Computed values

| compound | space group | system | functional | driving force to decompose in water at pH 7 and 1.23 V [eV per atom] | share of its atoms other than O and H that dissolve or leave as gas at pH 7 and 1.23 V [%] | volume of the solids with oxygen that it turns into at pH 7 and 1.23 V, over its own |
|---|---|---|---|---|---|---|
| Ba₅Bi₆O₁₈ | C2/m | pH: 7 | a Pourbaix diagram (r2SCAN, with tabulated energies of ions and oxides) | 0.23 | 46 | 0.5 |
| Y₂NiS | Cmcm | pH: 7 | a Pourbaix diagram (r2SCAN, with tabulated energies of ions and oxides) | 5.86 | 100 | 0.0 |
| Cu₂ZnSiTe₂Se₂ | C2 | pH: 7 | a Pourbaix diagram (r2SCAN, with tabulated energies of ions and oxides) | 3.25 | 50 | 0.6 |